compound & method & volume of the unit cell \\
\hline
C8H7NO5 (P-1, 42 atoms per cell, 298 K, diffraction) & experiment & 430.9 Å³, or 10.26 Å³ per atom \\
MgSiO3 (Pnma, 20 atoms per cell, diffraction) & experiment & 162.5 Å³, or 8.12 Å³ per atom \\